Experimentally, ZnSe (P63mc) has a band gap of 2.8 eV (wurtzite, 0 K, direct). According to PBE0@PBE, hexagonal zinc selenide has a calculated band gap of 3.18 eV.
At the GGA-PBE level, a sheet of GaS shows a calculated band gap of 2.34 eV.
According to r²SCAN, ScZn$_{2}$Ga$_{3}$ intermetallic (space group P4mm, tetragonal) has a calculated band gap of 0.00 eV.
According to HSE, NaTmO2 (space group C2/c) (remark: 4f levels left out) has a calculated band gap of 6.09 eV.
Experimentally, InBr (Cmcm) has a band gap of 2.13 eV (an indirect exciton gap, at 2 K, by wavelength-modulated absorption, on a single crystal). At the DD-r²SCANH with spin-orbit coupling level, InBr (indium(I) bromide) (space group Cmcm, orthorhombic) shows a calculated band gap of 1.51 eV.
At the r²SCAN level, the lanthanum rhenium nitride LaReN$_{2}$ (space group P4/mmm, tetragonal) shows a calculated band gap of 0.00 eV.
According to HSE, SrSO4 (space group I41/a) has a calculated band gap of 7.93 eV.
Measurements on HgSO4 (Pmn21) find a band gap of 4.13 eV (298 K, UV-Vis-NIR transmittance). According to GGA-PBEsol, HgSO$_{4}$ (mercuric sulfate) (space group Pmn2$_{1}$, orthorhombic) has a calculated band gap of 1.47 eV.
At the HSE level, ThLuO$_{3}$I (space group P4/nmm, tetragonal) shows a calculated band gap of 4.30 eV.
At the DD-RSH-CAM level, NaDyTi2O6 (space group Pmc21) (remark: 4f levels left out) shows a calculated band gap of 5.64 eV.
According to HSE, CaPbSb2Br4 (space group P3m1) has a calculated band gap of 1.41 eV.
At the HSE level, the cesium lutetium aluminum oxide Cs$_{2}$LuAlO$_{4}$ (space group I$\bar{4}$, tetragonal) shows a calculated band gap of 5.00 eV.
At the GGA-PBE level, TaAu intermetallic (space group Pm$\bar{3}$m, cubic) shows a calculated band gap of 0.00 eV.
In the lab, BaTiO3 (P4mm) shows a band gap of 3.3 eV (n-type). At the HSE level, rhombohedral BaTiO3 (space group R3m) (+1.5% uniaxial strain along [0001]) shows a calculated band gap of 3.85 eV.
According to PBE0@PBE, antifluorite sodium sulfide (space group Fm$\bar{3}$m, cubic) (+3% biaxial strain parallel to (110), zero out-of-plane strain) has a calculated band gap of 3.94 eV.
In experiments on SnS2 (hexagonal, P-3m1) at ambient pressure, the band gap is 2.3 eV. According to PBE+D3(BJ), 2H-tin disulfide (space group P$\bar{3}$m1, trigonal) (under an applied pressure of 1 GPa) has a calculated band gap of 1.06 eV.
At the PW91 level, WVCN (space group R3m, rhombohedral) (uniaxial [0001] strain of +2%) shows a calculated band gap of 0.00 eV.
Experiment gives Zn2VN3 (alloy, P63mc) a band gap of 2.15 eV (film, optical transmittance edge). According to GW (G0W0@r²SCAN), the zinc vanadium nitride Zn$_{2}$VN$_{3}$ (space group Cmc2$_{1}$, orthorhombic) has a calculated band gap of 2.36 eV.
Experiment gives unstrained Li2O (Fm-3m) a band gap of 8.0 eV (single crystal). According to HSE, α-lithium oxide (+0.75% [001]/[110] shear strain) has a calculated band gap of 6.64 eV.
At the HSE level, the lithium lutetium copper telluride LiLu$_{2}$CuTe$_{4}$ (space group P3m1, trigonal) shows a calculated band gap of 1.13 eV.
Experimentally, AgGaS2 (I-42d) has a band gap of 2.6 eV (chalcopyrite, direct, approximate). According to HSE, chalcopyrite AgGaS2 (space group I-42d) has a calculated band gap of 2.23 eV.
At the r²SCAN level, the (001) face of TiSe (titanium monoselenide) (space group Pnma, orthorhombic) (15.7 Å thick film) shows a calculated band gap of 0.00 eV.
When PbI2 (P63mc) is measured, the optical gap is 2.58 eV (nanostructure, 3 layers, 3 nm, 4 K, exciton photoluminescence peak wavelength). According to HSE, a 2D sheet of 6R-lead iodide (2L) has a calculated band gap of 3.18 eV.
According to r²SCAN0, BOF (boron oxyfluoride) (space group P4$_{1}$, tetragonal) has a calculated band gap of 9.99 eV.
At the GGA-PBEsol level, the yttrium ruthenium phosphide YRu$_{2}$P$_{2}$ (space group I4/mmm, tetragonal) shows a calculated band gap of 0.00 eV.
At the HSE level, CsCaZnCl5 (space group P-1) shows a calculated band gap of 6.21 eV.
At the GGA-PBE level, AlGa$_{2}$P$_{2}$Sb (space group P3m1, trigonal) shows a calculated band gap of 0.00 eV.
Experimentally, In0.5Ga0.5P (alloy, F-43m) has a band gap of 1.9 eV (298 K, direct, random alloy (disordered Ga/In)). At the HSE06@PBE level, CuAu-type In$_{0.5}$Ga$_{0.5}$P shows a calculated band gap of 1.74 eV.
At the HSE level, InZrCl4F (space group Pmmn) shows a calculated band gap of 3.18 eV.
According to HSE, the sodium calcium silver arsenide NaCa$_{2}$AgAs$_{2}$ (space group Pmc2$_{1}$, orthorhombic) has a calculated band gap of 1.03 eV.
According to PBE0, Si2N2O (space group Cmc21) (at 3 GPa) has a calculated band gap of 7.50 eV.
At the GGA-PBE level, C11b molybdenum disilicide (uniaxial [110] strain of +0.8%) shows a calculated band gap of 0.00 eV.